With DFT-PBEsol, we obtain for radium strontium fluoride (RaSrF2) (R-3m) a minimum optical phonon frequency ω_min at the Γ point (imaginary modes negative) of 66.72 cm-1.
Calculations on the Re-Pt compound RePt8 (I4/mmm) with GFN1-xTB (tight binding) yield a minimum optical phonon frequency ω_min at the Γ point (imaginary modes negative) of -55.53 cm-1.
Calculations on BaMg2As2O8 (R-3) with DFT (r2SCAN) yield a minimum optical phonon frequency ω_min at the Γ point (imaginary modes negative) of 78.47 cm-1, a lattice thermal conductivity (κxx + κyy + κzz)/3 at 300 K of 3.380 W m-1 K-1, a κL (⊥ c, 300 K) of 4.248 W m-1 K-1, a c-axis lattice thermal conductivity at 300 K of 1.645 W m-1 K-1 and a mean phonon thermal conductivity κph at 300 K, excluding phonon-isotope scattering of 3.403 W m-1 K-1.
With hybrid DFT (HSE06), we obtain for A15 Cr3Si (-1% biaxial strain in the (111) plane) a minimum optical phonon frequency ω_min at the Γ point (imaginary modes negative) of 225.9 cm-1.
Calculations on magnesium lutetium oxide (MgLu3O) (Pm-3m) (+1% biaxial strain in the (111) plane) with DFT (r2SCAN) yield a minimum optical phonon frequency ω_min at the Γ point (imaginary modes negative) of 100.0 cm-1.
With DFT-PBEsol, we obtain for TiNbCN (P4mm) a minimum optical phonon frequency ω_min at the Γ point (imaginary modes negative) of 142.7 cm-1.
With DFT-PBEsol, we obtain for Hf3MoRu2 (P4/mmm) a minimum optical phonon frequency ω_min at the Γ point (imaginary modes negative) of 75.79 cm-1.
Calculations on calcium lanthanum niobium oxide (Ca2LaNbO6) (R3) with MACE-MPA-0 (machine-learned potential) yield a minimum optical phonon frequency ω_min at the Γ point (imaginary modes negative) of 124.2 cm-1.
Calculations on cubic Laves phase YCo2 (Fd-3m) with DFT-PBEsol yield a minimum optical phonon frequency ω_min at the Γ point (imaginary modes negative) of 113.6 cm-1.
With DFT (r2SCAN), we obtain for yttrium nickel zinc silicide (Y2NiZnSi2) (Pmm2) a minimum optical phonon frequency ω_min at the Γ point (imaginary modes negative) of 110.5 cm-1.
With DFT-PBEsol, we obtain for L1₂-ordered Pt3Ag (+1.6% uniaxial strain along [001], other dimensions held) a minimum optical phonon frequency ω_min at the Γ point (imaginary modes negative) of 117.5 cm-1.
Calculations on PNO2F6 (Cmmm) (at 2 GPa) with PBEsol+D3 (remark: doubtful: it relaxed to a cell whose proportions differ from the given one's by over 8%) yield a minimum optical phonon frequency ω_min at the Γ point (imaginary modes negative) of 42.42 cm-1.
Calculations on tantalum silicide (Ta2Si) (P-3m1) (-3% biaxial strain in the (10-10) plane, other dimensions held) with MACE-MPA-0 (machine-learned potential) yield a minimum optical phonon frequency ω_min at the Γ point (imaginary modes negative) of 120.2 cm-1.
Calculations on sodium tin hydride (NaSnH) (P21/m) with DFT (r2SCAN) yield a minimum optical phonon frequency ω_min at the Γ point (imaginary modes negative) of 85.31 cm-1.
With DFT (LDA), we obtain for lithium hafnium iridium silicide (LiHfIrSi) (F-43m) a minimum optical phonon frequency ω_min at the Γ point (imaginary modes negative) of 180.7 cm-1, a mean high-frequency relative permittivity of 15.64, a n_avg (long-wavelength limit, mean over directions) of 3.955 and a birefringence Δn (ne − no) of 0.000.
Calculations on the Ni-Au-In compound Ni3AuIn4 (Im-3m) with HSE12 yield a minimum optical phonon frequency ω_min at the Γ point (imaginary modes negative) of 26.72 cm-1.
With DFT-PBEsol, we obtain for Mg2La (Fd-3m) (on the lattice of Mg2Y) a minimum optical phonon frequency ω_min at the Γ point (imaginary modes negative) of 66.43 cm-1.
With DFT (r2SCAN), we obtain for a freestanding sheet of titanium sulfide (TiS2) a minimum optical phonon frequency ω_min at the Γ point (imaginary modes negative) of 131.4 cm-1.
With DFT (r2SCAN), we obtain for strontium magnesium oxide (SrMgO2) (R-3m) a minimum optical phonon frequency ω_min at the Γ point (imaginary modes negative) of 154.0 cm-1.
With MACE-MPA-0 (machine-learned potential), we obtain for beta-SrAl2O4 (P6322) a minimum optical phonon frequency ω_min at the Γ point (imaginary modes negative) of -108.3 cm-1.
With DFT (r2SCAN), we obtain for Cu3AsTe4 (I-42m) (-2% uniaxial strain along [100]) (remark: metallic, and in good metals electrons carry most of the heat; the lattice part leaves out scattering by electrons, so may be too high) a minimum optical phonon frequency ω_min at the Γ point (imaginary modes negative) of 56.50 cm-1, a lattice thermal conductivity (κxx + κyy + κzz)/3 at 300 K of 6.259 W m-1 K-1, a κL (⊥ c, 300 K) of 6.682 W m-1 K-1, a c-axis lattice thermal conductivity at 300 K of 5.415 W m-1 K-1 and a mean phonon thermal conductivity κph at 300 K, excluding phonon-isotope scattering of 6.362 W m-1 K-1. In the lab, unstrained Cu3AsTe4 (phase not stated) shows a thermal conductivity of 5.9 W/(m K) (300 K).
With DFT-PBEsol, we obtain for LiIrTe2 (R-3m) a minimum optical phonon frequency ω_min at the Γ point (imaginary modes negative) of 93.85 cm-1.
Calculations on barium gold aluminum germanide (BaAuAl2Ge) (I4mm) with SevenNet-0 (machine-learned potential) yield a minimum optical phonon frequency ω_min at the Γ point (imaginary modes negative) of 59.72 cm-1.
With DFT (r2SCAN), we obtain for cadmium zinc oxide (CdZn2O3) (P3m1) a minimum optical phonon frequency ω_min at the Γ point (imaginary modes negative) of 46.86 cm-1.
Calculations on ordered Hg0.5Zn0.5Se0.5S0.5 (Cc) (+2.4% uniaxial strain along [010], other dimensions held) with DFT (r2SCAN) yield a minimum optical phonon frequency ω_min at the Γ point (imaginary modes negative) of 33.01 cm-1.
Calculations on ordered Mg0.5Cd0.5SnP2 (I-4) with r²SCAN+D3(BJ)-ATM yield a minimum optical phonon frequency ω_min at the Γ point (imaginary modes negative) of 71.44 cm-1, a mean high-frequency relative permittivity of 9.154 and a n_avg (long-wavelength limit, mean over directions) of 3.026.
Calculations on Li3MoS3F3 (R3) with DFT-PBEsol yield a minimum optical phonon frequency ω_min at the Γ point (imaginary modes negative) of 38.99 cm-1.
With DFT-PBEsol, we obtain for the Ta-Mo-Co compound Ta3Mo2Co (P4/mmm) a minimum optical phonon frequency ω_min at the Γ point (imaginary modes negative) of 65.18 cm-1.
Calculations on zinc sulfide (ZnS) (P3m1) with DFT (r2SCAN) yield a minimum optical phonon frequency ω_min at the Γ point (imaginary modes negative) of 27.98 cm-1.
Calculations on the W-Mo compound WMo2 (Fd-3m) (on the lattice of WCr2) with DFT (r2SCAN) yield a minimum optical phonon frequency ω_min at the Γ point (imaginary modes negative) of 135.0 cm-1.
Calculations on D022 Pd3In with PET-OMAD-S (machine-learned potential) yield a minimum optical phonon frequency ω_min at the Γ point (imaginary modes negative) of 133.1 cm-1.
With DFT-PBEsol, we obtain for α-SnS (at 4 GPa) a minimum optical phonon frequency ω_min at the Γ point (imaginary modes negative) of 35.98 cm-1, a lattice thermal conductivity (κxx + κyy + κzz)/3 at 300 K of 2.988 W m-1 K-1 and a mean phonon thermal conductivity κph at 300 K, excluding phonon-isotope scattering of 3.045 W m-1 K-1. As measured, SnS (Pnma) at ambient pressure has a thermal conductivity of 1.918 W/(m K) (polycrystal, 99% dense, 323 K, total conductivity from thermal diffusivity).